Simulation summary

Formula; Space group; Theory; Bulk modulus B [GPa]; experiment
SiTeS; I212121; r2SCAN meta-GGA; 23; -
Y12Ni6Sb; Im-3; r2SCAN meta-GGA; 60; -
Sc3Zr2Zn; P4/mmm, #123; r2SCAN meta-GGA; 72; -
Sr3Pd4Si2; C2/m, #12; r2SCAN meta-GGA; 69; -
Pd5Ag2Au2; P-1, #2; r2SCAN meta-GGA; 157; -
K2Sb4S7; C2/c, #15; r2SCAN+rVV10; 23; -
Ag2MgSiTe4; I-42m, #121; DFT (PBEsol); 46; -
MnAuTe4; P2/m, #10; r2SCAN+rVV10; 32; -
C20H36BrCuN4; I-4m2, #119; r2SCAN+rVV10; 12; -
FeRu4ZnGa2; P4/mmm, #123; r2SCAN meta-GGA; 226; -
spinel zinc thiochromite; -; BEEF-vdW; 83; bulk modulus 96 GPa (300 K, synchrotron powder XRD in a diamond anvil cell with helium)
DyPtAl; Pnma, #62; r2SCAN meta-GGA; 124; -
Ca4LaIr; I4/m, #87; DFT (PBEsol); 24; -
Mo6PtGa; Pm-3, #200; DFT (PBEsol); 270; -
AgAl5; P-3m1, #164; r2SCAN meta-GGA; 96; -
BeCuInSe3; Cm, #8; PET-OMAD-S (machine-learned potential); 64; -
ZrNb3Co8; P3m1, #156; r2SCAN meta-GGA; 192; -
La3CSb; P6_3/mmc, #194; r2SCAN+rVV10; 49; -
zinc diarsenide; P2_1/c, #14; r2SCAN meta-GGA; 60; bulk modulus 56 GPa
Sr2SiTe2S2; P21/m; r2SCAN+rVV10; 37; -
SrCoRuO6; P312, #149; r2SCAN+U; 107; -
WPd2; Immm; HSE06 hybrid DFT; 268; -
ScNi4Cu2; I4/mmm, #139; r2SCAN meta-GGA; 170; -
C20H36I2N4NiO2; P-1; r2SCAN+rVV10; 12; -
FeCu2Ga3; P4/mmm; DFT (PBEsol); 142; -
NiPdTe; Pnma; DFT (PBEsol); 143; -
Ca2AlO4; I4/mmm, #139; SevenNet-0 (machine-learned potential); 133; -
HoRhGe2; Immm, #71; r2SCAN meta-GGA; 125; -
Ca3PBrCl2; P4/mmm, #123; PET-MAD-S 1.6+D3(BJ) (machine-learned potential); 42; -
Ga3Se; R-3m, #166; r2SCAN+rVV10; 59; -
Li5MoBr8; Cmmm, #65; r2SCAN+U; 21; -
TaCr2C; Cmmm, #65; DFT (PBEsol); 269; -